DFT results

With r2SCAN+rVV10, we obtain for H8KN3 (space group C2221) an energy above hull of 0.0 meV/atom, a cohesive energy of 3.24 eV/atom and a density of 1.39 g/cm³.
With r²SCAN, we obtain for AlF3 (space group Im-3) (at 600 K) a median free path (heat carriers) of 3.5 nm, a median speed (heat carriers) of 3.5 km/s and a median lifetime (heat carriers) of 1.2 ps.
With r2SCAN+U, we obtain for NaNiO2 (space group C2/c) a theoretical least direct gap of 0.78 eV.
With r²SCAN, we obtain for B2NbRu5Zr2 (space group P4/mbm) a colour CIELAB (L*) of 80, a colour CIELAB (a*) of 0.00, a colour CIELAB (b*) of 0.00 and a colour CIELAB (C*) of 1.
With r2SCAN+rVV10, we obtain for Br6Hg7P4 (space group P21/c) an energy above hull of 0.0 meV/atom, a cohesive energy of 2.04 eV/atom, a density of 7.53 g/cm³ and a formation energy with spin-orbit coupling of -0.388 eV/atom.
With HSE, we obtain for Li3O4V (space group I-42m) a theoretical band gap of 5.9 eV. Measurements on Li3O4V (Pmn21) find an optical gap of 3.87 eV (single crystal, UV-visible transmission edge).
With r²SCAN, we obtain for Ag6BaSe4 (space group P-6m2) a sunlight absorbed by an opaque piece of 69 %, a daylight through a 10 nm film of 50 %, a width of hyperbolic range of 0.00 eV and a mean interband ε2 from 800 to 2500 nm of 5.3.
Calculations on GeO4Zr (space group Cmmm) (-0.75% biaxial strain in the (010) plane) with DFT-LDA yield a volume of 11 Å³ per atom. In experiments on unstrained GeO4Zr (I41/a), the volume is 10.41 Å³/atom (diffraction).
Calculations on B4Cr2Mn (space group Immm) with GGA-PBEsol yield a net moment of 0.2 μB per atom.
With a dielectric-dependent hybrid+SOC, we obtain for CaHf0.25Sn0.75O3/CaZr0.5Hf0.5O3 on CaHf0.25Sn0.75O3(001) (remark: this method failed a lab check: barrier for electrons) an electron barrier from the first layer into the second of 1.019 eV.
Calculations on CaMn4Si5O15 (space group P-1) with r2SCAN+U yield an elastic constant (C44) of 54.3 GPa, an elastic constant (C55) of 47.0 GPa, an elastic constant (C66) of 42.0 GPa, an elastic constant (C14) of 4.5 GPa, an elastic constant (C15) of 4.3 GPa and an elastic constant (C16) of 4.9 GPa.
Calculations on AlAs2CsK2 (space group Ibam) with r2SCAN+rVV10 yield an electron mass (along a) of 0.22 m_e, an electron mass (along c) of 0.24 m_e and an electron mass (along b) of 0.24 m_e.